1. MgZnGa2 in Pnma: r2SCAN reflectivity (450 nm) 79 %, reflectivity (550 nm) 76 %, reflectivity (633 nm) 73 %, reflectivity (650 nm) 72 %
2. Cu₂MoTe₄ in I4̄2m, positive charge carriers (holes): r2SCAN + SOC (remark: The undoped crystal's own electrons and holes change the coefficient by 10 μV/K or more up to 10¹⁹ per cm³ at 600 K and up to 10²⁰ at 900 K, and the second set's often at heavier doping and lower temperature too. Those values hang on the gap, and on giving electrons and holes the same relaxation time. r2SCAN usually makes a gap too narrow. HSE06 gives these bands a gap of 0.71 eV) maximum S²σ/τ at 600 K for abs(S) ≥ 100 μV/K 20 ×10¹⁰ W/(m K² s)
3. AlP(111)B covered by hexagonal Si₃N₄(0001), lattice match 2: r2SCAN+rVV10 with HSE06 band edges band offset VBM(Si₃N₄) − VBM(AlP) -0.636 eV, band offset CBM(Si₃N₄) − CBM(AlP) 2.89 eV
4. PaH₂Cl₂ in R3̄m: r2SCAN+rVV10 exfoliation energy normalised by in-plane area 14.8 meV/Å^2, per-atom exfoliation energy 35 meV atom⁻¹, exfoliation energy from a more stable stacking 15.1 meV/Å^2, monolayer DOS at EF 0.10 per eV per atom, energy overlap between the valence and conduction bands of a single layer 0.19 eV
5. BAsO₄(100)/CdSiAs₂(110): r2SCAN+rVV10 shortest nearest-neighbor distance across the interface 1.62 angstrom
6. FeRu6P4 in P-6m2: r2SCAN Fe 3d projected DOS at the Fermi level (states/eV per Fe atom) 0.34, Ru 4d projected DOS at the Fermi level (states/eV per Ru atom) 0.48, P 3p projected DOS at the Fermi level (states/eV per P atom) 0.097
7. InAl4N5 in R-3m, at 4 GPa: r2SCAN unit-cell edge length a 2.926 angstrom, c lattice constant 36.23 angstrom, density 5.428 g cm⁻³, mean NN distance 2.054 angstrom, minimum first-shell distance around N 2.018 angstrom, first-shell N bond distance (max.) 2.241 angstrom
8. CaPtAl₃ in I4mm: PBEsol electron-phonon resistivity at 300 K 13 uOhm cm
9. CaRh2RuO6 in R3: r2SCAN hull distance 107 meV atom⁻¹, cohesive energy per atom 5.05 eV atom⁻¹, density 6.47 g cm⁻³
10. Y₈CuZn₂ in C2/m: r2SCAN stiffness coefficient c11 82.9 GPa, stiffness coefficient c12 34.1 GPa, stiffness coefficient c13 37.0 GPa, stiffness coefficient c22 83.4 GPa, stiffness coefficient c23 35.6 GPa, stiffness coefficient c33 77.8 GPa
11. TiCu₃ in Pmmn, under uniaxial strain of -1% in the [010] direction: PET-OMAD-S (machine-learned potential) frequency of the lowest Γ-point optical mode (negative values denote imaginary frequencies) 111.4 cm⁻¹
12. C₆H₁₂CaCoO₁₂ in C2/c: r2SCAN+U+rVV10 mean atomic volume 9 A^3/atom; vs observed: volume 9.33 Å³/atom (298 K, diffraction)
13. Y₂Ni₃B₆(010) surface in Cmmm, 4.3 Å thick: MS-PBEl (remark: doubtful: it includes the strain energy of another functional's geometry) surface energy σ 2.9 J m⁻²
14. MgCdTeSe in R3m, Al on Mg's site, in the growth that favours it most: r2SCAN+rVV10 with HSE06 band edges (remark: further charges may be stable) formation energy at the VBM for charge state +1 -0.62 eV, formation energy at the VBM for charge state -1 3.17 eV
15. Pd₅Zn₂As in Pbam: r2SCAN interband part of Im ε(ω) at a photon energy of 0.5 eV 57, interband part of Im ε(ω) at a photon energy of 0.75 eV 73, interband part of Im ε(ω) at a photon energy of 1 eV 45, interband part of Im ε(ω) at a photon energy of 1.25 eV 28, interband part of Im ε(ω) at a photon energy of 1.5 eV 30, interband part of Im ε(ω) at a photon energy of 2 eV 21
16. TiGeSi(111) surface in Cmcm: r2SCAN work function Φ 4.5 eV
17. LiAg2RhBr6 in R3: r2SCAN+rVV10 shifted to the HSE06 gap calculated optical absorption onset relative to Eg 0.05 eV, direct optical absorption onset E_onset at 10 μm⁻¹ 2.55 eV, coefficient of direct absorption for 589 nm light 0.00 per μm, ideal solar cell efficiency η (thickness L = 0.5 μm, direct absorption) 15.5 %
18. HgAl₂O₄ in Fd3̄m: r2SCAN+rVV10 formation enthalpy -2.4 eV atom⁻¹
19. 2H-CuInO₂ in P6₃/mmc: r2SCAN effective longitudinal optical phonon frequency 60 meV
20. C₈H₅NO₃ in P2₁/c: r2SCAN+rVV10 average Bader volume of C 9.8 Å3, average Bader volume of H 6.2 Å3, average Bader volume of O 14.8 Å3, average Bader volume of N 15.1 Å3
21. Ba2BiFeS5 in Pnma: r2SCAN+rVV10 bulk elastic modulus 36 GPa
22. single-layer HfSe₂ in contact with Sc(0001): r2SCAN+rVV10 with HSE06 band edges (remark: this method failed a lab check: a barrier's change between two contacts, against spectra) Ec − EF at the interface 0.15 eV, EF − Ev at the interface 0.986 eV
23. Co₃Ni₂Ir₆ in P1̄: r2SCAN average Co Bader charge 0.47 e, average Ni Bader charge 0.20 e, average Ir Bader charge -0.30 e
24. RuN2 in Pnnm: TPSS D(E) averaged from about 0.2 eV below to about 0.2 eV above EF 0.383 states/eV per atom